First-principles data

PET-OMAD-S (machine-learned potential) gives Nb3CN2 [P-62m] (remark: without LO-TO splitting) a top optical phonon of 606 cm⁻¹.

r2SCAN+rVV10 gives monoclinic Y₆SbTe₅ [C2/m] a unscreened plasma energy of free electrons of 4.56 eV, a least unscreened plasma energy over polarisations of 4.36 eV, a lowest plasmon of 15.86 eV, a sunlight absorbed by an opaque piece of 48 %, a daylight through a 10 nm film of 76 % and a width of hyperbolic range of 0.00 eV.

r2SCAN+rVV10 predicts that Fd-3m PrPt2(110) on Fm-3m PbSe(110) (remark: this method failed a lab check: work of separation) has a work of separation of 1.74 J/m².

r²SCAN predicts that orthorhombic Sc-Hf-Sn compound Sc₅Hf₅Sn₆ [Amm2] has a mean Bader basin volume (Sc) of 12.2 Å³, a mean Bader basin volume (Hf) of 20.5 Å³ and a mean Bader basin volume (Sn) of 32.0 Å³.

GGA-PBEsol predicts that B2 ScRu [Pm-3m] has a volume of 15.9 Å³ per atom. When ScRu (Pm-3m) is measured, the volume is 16.43 Å³/atom (diffraction).

r²SCAN gives HfNi9Sn2 [P4/mmm] a nearest neighbours (Hf–Ni) of 2.60 Å, a nearest neighbours (Ni–Ni) of 2.60 Å and a nearest neighbours (Ni–Sn) of 2.61 Å.

r2SCAN+rVV10 gives monoclinic In₂ZrBr₄Cl₂ [C2/m] a nearest neighbours (Zr–Cl) of 2.45 Å, a nearest neighbours (Zr–Br) of 2.64 Å and a nearest neighbours (In–Cl) of 3.24 Å.

HSE predicts that rhombohedral CaZn₃SeTe₃ [R3m] (at 6 GPa) has a calculated band gap of 2.60 eV.

HSEsol predicts that CsDyCdSe3 [Cmcm] has an energy of formation of -1.56 eV per atom.

r2SCAN+U gives YAgNiF6 [P-31c] a Curie Weiss temperature of -0.87 K.

r²SCAN gives CaYMgZn [P4mm] a reflectance (450 nm) of 50 %, a reflectance (550 nm) of 51 %, a reflectance (633 nm) of 54 % and a reflectance (650 nm) of 55 %.

r²SCAN gives a (100) slab of orthorhombic yttrium germanide Y₃Ge₄ [Cmcm] (Y₃Ge₄ termination above Y₃Ge₄) a work function of 3.48 eV.